First-principles data

[Ziman's formula (on r2SCAN's electron-phonon coupling, with PBEsol's spin-orbit correction)] hexagonal tungsten monocarbide (space group P6̄m2): rise of the phonon-limited resistivity with temperature at 300 K in r2SCAN, with any correction for spin-orbit coupling = 0.529 % per K
[r²SCAN] intermetallic BaMgRh (space group P4/nmm): electrons per atom (filled shells, Ba 5p) = 6.0, band centre from the Fermi level (filled shells, Ba 5p) = -13.68 eV, electrons per atom (filled shells, Rh 4d) = 9.1, band centre from the Fermi level (filled shells, Rh 4d) = -1.66 eV
[HSE06] InAl5N6 (space group P31m), on the lattice of GaAl5N6: theoretical smallest direct gap = 4.784 eV
[r²SCAN] Ti₃IrAl₂N (titanium iridium aluminum nitride) (space group Fd3̄m): nearest neighbours (Ti–N) = 2.14 Å, nearest neighbours (Ir–Al) = 2.49 Å
[r2SCAN+SOC] pekovite (SrSi₂B₂O₈), n-type conduction: highest power factor over relaxation time (300 K) = 3.0 ×10¹⁰ W/(m K² s), highest power factor over relaxation time (600 K) = 8.2 ×10¹⁰ W/(m K² s), highest power factor over relaxation time (900 K) = 15 ×10¹⁰ W/(m K² s)
[r²SCAN] Cs₃PbCd₂F₉ (cesium lead cadmium fluoride) (space group P3̄m1): energy above hull = 1 meV/atom, cohesive energy = 3.72 eV/atom, density = 5.74 g/cm³, formation energy with spin-orbit coupling = -2.696 eV/atom
[r²SCAN] intermetallic CaYMg₆ (space group Amm2): field gradient Vzz (Ca) = -0.64 ×10²¹ V/m², field gradient's asymmetry (Ca) = 0.90, quadrupole coupling size (Ca) = 0.633 MHz, highest NQR line (Ca) = 0.124 MHz, field gradient Vzz (Y) = 4.19 ×10²¹ V/m², field gradient's asymmetry (Y) = 0.24
[r2SCAN+rVV10 shifted to the HSE06 gap] Al2SbSe4 (space group P4/nnc): refractive index at long wavelengths = 2.79, electronic permittivity = 7.80, refractive index at 589 nm = 3.13, birefringence at long wavelengths = 0.298, birefringence at 589 nm = 0.465, Abbe number = 5.3
[HSE06] hexagonal La2O3 (space group P-3m1), F on O's site next to Sr on La's site (remark: the host may rearrange around Sr_La(+1)): binding energy (positive if they attract) (Fermi level at the host's own trapped hole's level) = -0.02 eV
[r2SCAN+U] BaCo₂(PO₄)₂ (space group R3̄): elastic constant (C11) = 201 GPa, elastic constant (C12) = 76.0 GPa, elastic constant (C13) = 44.3 GPa, elastic constant (C33) = 75.8 GPa, elastic constant (C44) = 43.4 GPa, elastic constant (C14) = -7.4 GPa
[r2SCAN+rVV10 with HSE06 band edges] Mg₂HgTe₃ (magnesium mercury telluride) (space group Cc), native Te interstitial (remark: further charges may be stable): unpaired electrons (charge +3) = 1, unpaired electrons (charge +2) = 0.00, unpaired electrons (charge 0) = 0.00
[HSE06+SOC] intermetallic LiMgAuSn (space group F4̄3m), holes: Seebeck coefficient at 300 K (doping 1e+18 per cm³) = 0 μV/K, Seebeck coefficient at 300 K (doping 1e+19 per cm³) = 0 μV/K, Seebeck coefficient at 300 K (doping 1e+20 per cm³) = -1 μV/K, Seebeck coefficient at 300 K (doping 1e+21 per cm³) = 0 μV/K
[HSE06] moschelite (HgI) (space group I4/mmm): theoretical band gap = 2.18 eV [measured: band gap = 2.37 eV (at 300 K, by optical absorption, on a single crystal)]
[r2SCAN+SOC] La3AuGeSe7 (space group P63): r2SCAN gap with the coupling = 1.52 eV
[r²SCAN] intermetallic CoRhPt (space group I4mm): resistivity times mean free path along worst axis = 12.6 ×10⁻¹⁶ Ω m², spin polarisation of current = 27 %
[r2SCAN+rVV10] lithium guanidinate (CH₄LiN₃) (space group P2₁/c), at 300 K: frequency below which heat is carried (90%) = 150 cm-1